According to r2SCAN+rVV10, RaCaAs2 [P-6m2, No. 187] has an E_hull of 11 meV atom⁻¹, a crystal binding energy relative to isolated atoms of 3.72 eV atom⁻¹, a DOS at the Fermi level of 0.016 per eV per atom, a bare electronic specific heat coefficient γ of 0.16 mJ/(mol K²), a ρ of 5.29 g/cm^3 and a ΔEf with SOC of -1.216 eV atom⁻¹.
According to r²SCAN, Cs2DyNp3O12 [R-3m] (remark: 4f levels left out) has an E_hull of 9 meV atom⁻¹, a DOS at the Fermi level of 0.75 per eV per atom, a bare electronic specific heat coefficient γ of 31.9 mJ/(mol K²), a ρ of 6.51 g/cm^3 and a net non-4f magnetic moment of 2 μB per formula unit.
According to r²SCAN, La4CuGe8 [Pmm2, No. 25] has an E_hull of 78 meV atom⁻¹, a crystal binding energy relative to isolated atoms of 4.56 eV atom⁻¹, a DOS at the Fermi level of 0.38 per eV per atom, a bare electronic specific heat coefficient γ of 11.7 mJ/(mol K²) and a ρ of 6.52 g/cm^3.
According to r2SCAN+rVV10, Sr2Ca3As3 [P63/mcm] has an E_hull of 18 meV atom⁻¹, a crystal binding energy relative to isolated atoms of 3.76 eV atom⁻¹, a DOS at the Fermi level of 0.09 per eV per atom, a bare electronic specific heat coefficient γ of 1.68 mJ/(mol K²) and a ρ of 3.77 g/cm^3.
At the r²SCAN level, Cr2B [Fddd] shows an E_hull of 58 meV atom⁻¹, a crystal binding energy relative to isolated atoms of 4.61 eV atom⁻¹, a DOS at the Fermi level of 0.45 per eV per atom, a bare electronic specific heat coefficient γ of 3.18 mJ/(mol K²) and a ρ of 6.74 g/cm^3. Measurements on it find a Sommerfeld coefficient of 11.1 mJ/(mol K²) (from 2 to 10 K, from the heat capacity, on a polycrystal) and a density of 6.53 g/cm³ (orthorhombic, calculated from lattice constants).
At the r²SCAN level, CaMg2Ga2 [C2/m] shows an E_hull of 51 meV atom⁻¹, a crystal binding energy relative to isolated atoms of 2.55 eV atom⁻¹, a DOS at the Fermi level of 0.39 per eV per atom, a bare electronic specific heat coefficient γ of 4.60 mJ/(mol K²) and a ρ of 3.24 g/cm^3.
At the r²SCAN level, ZrRuAs [P-62m, No. 189] shows an E_hull of 7 meV atom⁻¹, a crystal binding energy relative to isolated atoms of 5.90 eV atom⁻¹, a DOS at the Fermi level of 0.79 per eV per atom, a bare electronic specific heat coefficient γ of 5.61 mJ/(mol K²) and a ρ of 9.01 g/cm^3.
According to r²SCAN, Ba2In3Ge2 [C2/m, No. 12] has an E_hull of 139 meV atom⁻¹, a crystal binding energy relative to isolated atoms of 3.17 eV atom⁻¹, a DOS at the Fermi level of 0.38 per eV per atom, a bare electronic specific heat coefficient γ of 6.30 mJ/(mol K²) and a ρ of 6.12 g/cm^3.
At the r²SCAN level, Zr3Ni8Al [R3m, No. 160] shows an E_hull of 57 meV atom⁻¹, a crystal binding energy relative to isolated atoms of 5.27 eV atom⁻¹, a DOS at the Fermi level of 0.70 per eV per atom, a bare electronic specific heat coefficient γ of 19.8 mJ/(mol K²) and a ρ of 8.02 g/cm^3.
At the r2SCAN+rVV10 level, La2GaTe [P4/mmm, No. 123] shows an E_hull of 114 meV atom⁻¹, a crystal binding energy relative to isolated atoms of 4.67 eV atom⁻¹, a DOS at the Fermi level of 0.75 per eV per atom, a bare electronic specific heat coefficient γ of 7.08 mJ/(mol K²), a ρ of 6.08 g/cm^3 and a ΔEf with SOC of -1.173 eV atom⁻¹.
At the r²SCAN level, La4RuZn3 [I4/mmm] shows an E_hull of 63 meV atom⁻¹, a crystal binding energy relative to isolated atoms of 3.60 eV atom⁻¹, a DOS at the Fermi level of 0.62 per eV per atom, a bare electronic specific heat coefficient γ of 11.60 mJ/(mol K²) and a ρ of 7.00 g/cm^3.
According to r²SCAN, LaRh2Pd3 [Cmmm] has an E_hull of 84 meV atom⁻¹, a crystal binding energy relative to isolated atoms of 4.98 eV atom⁻¹, a DOS at the Fermi level of 0.85 per eV per atom, a bare electronic specific heat coefficient γ of 12.00 mJ/(mol K²) and a ρ of 10.26 g/cm^3.